DFT results

| formula | symmetry | functional | remark | result | measured |
|---|---|---|---|---|---|
| orthorhombic Ca3Cu11 | #71 | r2SCAN meta-GGA | - | energy above the hull (EAH) 61 meV/atom; cohesive energy 3.56 eV atom⁻¹; electronic density of states at the Fermi level N(EF) 0.36 per eV per atom; bare Sommerfeld coefficient 11.8 mJ/(mol K²); density 5.91 g/cm^3 | - |
| tetragonal BaErMn2O5 | #129 | r²SCAN+U | - | energy above the hull (EAH) 0.0 meV/atom; electronic density of states at the Fermi level N(EF) 0.07 per eV per atom; bare Sommerfeld coefficient 1.44 mJ/(mol K²); density 7.05 g/cm^3; μ_net without 4f moments 0.00 μB per formula unit | - |
| orthorhombic SrCuMnTe3 | #63 | r²SCAN+rVV10 | - | energy above the hull (EAH) 73 meV/atom; cohesive energy 3.67 eV atom⁻¹; electronic density of states at the Fermi level N(EF) 0.43 per eV per atom; bare Sommerfeld coefficient 6.12 mJ/(mol K²); density 6.22 g/cm^3; spin-orbit-corrected formation energy per atom -0.825 eV atom⁻¹ | - |
| rhombohedral CoPt2Ni2 | #160 | PBEsol+DMFT | - | Sommerfeld parameter γ 77.80 mJ/(mol K²) | - |
| monoclinic NiTaO4 | #13 | r²SCAN+U | - | vibrational entropy at 50 K 6.0 J/(mol K); vibrational entropy at 100 K 22.8 J/(mol K); vibrational entropy at 200 K 66.0 J/(mol K); vibrational entropy at 298 K 105.6 J/(mol K); vibrational entropy at 600 K 194.4 J/(mol K); vibrational entropy at 1000 K 267.0 J/(mol K) | - |
| monoclinic ThCN | #12 | r2SCAN meta-GGA | - | vibrational entropy at 50 K 6.0 J/(mol K); vibrational entropy at 100 K 20.4 J/(mol K); vibrational entropy at 200 K 48.6 J/(mol K); vibrational entropy at 298 K 70.8 J/(mol K); vibrational entropy at 600 K 115.8 J/(mol K); vibrational entropy at 1000 K 151.8 J/(mol K) | - |
| hexagonal Ta2V3Pt | #194 | r2SCAN meta-GGA | - | energy above the hull (EAH) 0.0 meV/atom; cohesive energy 6.33 eV atom⁻¹; electronic density of states at the Fermi level N(EF) 0.80 per eV per atom; bare Sommerfeld coefficient 11.34 mJ/(mol K²); density 12.97 g/cm^3; spin-orbit-corrected formation energy per atom -0.409 eV atom⁻¹ | - |
| cubic Ru2HfIn | #225 | r2SCAN meta-GGA | - | energy above the hull (EAH) 42 meV/atom; cohesive energy 5.83 eV atom⁻¹; electronic density of states at the Fermi level N(EF) 0.95 per eV per atom; bare Sommerfeld coefficient 8.96 mJ/(mol K²); density 12.42 g/cm^3; spin-orbit-corrected formation energy per atom -0.494 eV atom⁻¹ | - |
| rhombohedral Zr2CrFe3 | #166 | PBEsol+DMFT | not the ground state | Sommerfeld parameter γ 68.16 mJ/(mol K²) | - |
| tetragonal V2Fe2Co2GeSi | #115 | r2SCAN meta-GGA | - | energy above the hull (EAH) 88 meV/atom; cohesive energy 4.88 eV atom⁻¹; electronic density of states at the Fermi level N(EF) 0.30 per eV per atom; bare Sommerfeld coefficient 5.60 mJ/(mol K²); density 7.90 g/cm^3 | - |
| Pd4Pt15Ag | P4/mmm | r2SCAN meta-GGA | - | energy above the hull (EAH) 11 meV/atom; cohesive energy 5.25 eV atom⁻¹; electronic density of states at the Fermi level N(EF) 1.60 per eV per atom; bare Sommerfeld coefficient 75.6 mJ/(mol K²); density 18.84 g/cm^3; spin-orbit-corrected formation energy per atom -0.023 eV atom⁻¹ | - |
| rhombohedral Sn3Te4 | #166 | r²SCAN+rVV10, harmonic | - | r2SCAN first phonon gap ω_top/ω_bottom (no gap = 1) 1.06; zero-point energy (ZPE) calculated with r2SCAN 16.8 meV/atom; phonon entropy at 298 K calculated with r2SCAN 336.0 J/(mol K) | - |
| triclinic CaAl2TaS6 | #2 | PET-OMat, harmonic, at constant volume, on a structure that the potential relaxed and DFT didn't | - | constant-volume heat capacity CV at 298 K (MLIP, harmonic approximation) 218 J/(mol K) | - |
| (Ta2O5)0.379(SiO2)0.621 glass | - | r²SCAN+rVV10 | a learned potential made the glass | vibrational entropy S_vib at 300 K 2.13 k_B per atom; zero-point energy (ZPE) 85.6 meV/atom | - |
| B2 NiAl | Pm-3m | first-order quasi-harmonic phonons in HSE06 (with r²SCAN's k-mesh correction) | - | HSE06 direction-averaged linear CTE at 300 K 12.3 ×10⁻⁶ K⁻¹; HSE06 mean CLTE, 300 K to 1000 K 13.3 ×10⁻⁶ K⁻¹; HSE06-calculated mean Grüneisen constant at 300 K 1.95; thermal pressure coefficient γV at 300 K calculated with HSE06 6.16 MPa/K; HSE06-calculated bulk modulus in the Reuss approximation at T = 300 K 162.5 GPa; specific heat at constant pressure at 300 K calculated with HSE06 46.0 J/(mol K) | linear thermal expansion coefficient 15.1 10⁻⁶/K (B2 (CsCl type)), bulk modulus 166 GPa, heat capacity 10.984 cal/(mol K) (298 K) |
| tetragonal CuAgB2S4 | #82 | DFT (PBEsol) | - | linear CTE α_avg (300 K) 7.630 ×10⁻⁶ K⁻¹; Grüneisen coefficient at a temperature of 300 K 1.180; constant-pressure heat capacity at 300 K 160.16 J/(mol K); S_298.15 183.28 J/(mol K) | - |
| monoclinic CuNiMnTe3 | #11 | r²SCAN+rVV10 | - | energy above the hull (EAH) 39 meV/atom; cohesive energy 3.61 eV atom⁻¹; electronic density of states at the Fermi level N(EF) 0.43 per eV per atom; bare Sommerfeld coefficient 6.06 mJ/(mol K²); density 6.79 g/cm^3; spin-orbit-corrected formation energy per atom -0.269 eV atom⁻¹ | - |
| monoclinic Ba3PdGa2 | #15 | r2SCAN meta-GGA | - | energy above the hull (EAH) 15 meV/atom; cohesive energy 3.17 eV atom⁻¹; electronic density of states at the Fermi level N(EF) 0.47 per eV per atom; bare Sommerfeld coefficient 6.66 mJ/(mol K²); density 5.40 g/cm^3 | - |
| Cr3Ni12Ga | P4/mmm | r2SCAN meta-GGA | - | energy above the hull (EAH) 16 meV/atom; cohesive energy 4.38 eV atom⁻¹; electronic density of states at the Fermi level N(EF) 0.99 per eV per atom; bare Sommerfeld coefficient 37.3 mJ/(mol K²); density 8.79 g/cm^3 | - |
| monoclinic TeO2 | #14 | a learned potential, harmonic, on a structure that the potential relaxed and DFT didn't | - | ZPE (MLIP) 63.3 meV/atom; MLIP vibrational entropy S_vib at 298 K 68.1 J/(mol K) | TeO2 (P41212): standard entropy 17.7 cal/(mol K) (298 K) |
| non-crystalline W63Mo37 | - | r2SCAN meta-GGA | a learned potential made the glass; some cells are partly ordered | density of states N(EF) 0.74 per eV per atom; Sommerfeld constant from the bare density of states 2.0 ×10⁻⁴ k_B/K per atom | - |
| ThCr2Si2-type BaCo2As2 | #139 | PBEsol+DMFT at 600 K with a fixed double counting | - | magnetic-ion contribution to the states at the poorer edge of the DMFT gap (0 if there is no gap or a wide band sets it) 0.00 %; electronic heat capacity coefficient by DMFT 26.35 mJ/(mol K²) | Sommerfeld coefficient 44.4 mJ/(mol K²) (below 10 K, by relaxation calorimetry, on a single crystal) |
| Ni7AlGe2 | I4/mmm | r2SCAN meta-GGA | - | energy above the hull (EAH) 87 meV/atom; cohesive energy 4.64 eV atom⁻¹; electronic density of states at the Fermi level N(EF) 0.44 per eV per atom; bare Sommerfeld coefficient 10.3 mJ/(mol K²); density 7.90 g/cm^3 | - |
| triclinic Pd2Cu4Au5 | #2 | r2SCAN meta-GGA | - | energy above the hull (EAH) 32 meV/atom; cohesive energy 3.79 eV atom⁻¹; electronic density of states at the Fermi level N(EF) 0.28 per eV per atom; bare Sommerfeld coefficient 7.3 mJ/(mol K²); density 14.64 g/cm^3; spin-orbit-corrected formation energy per atom -0.084 eV atom⁻¹ | - |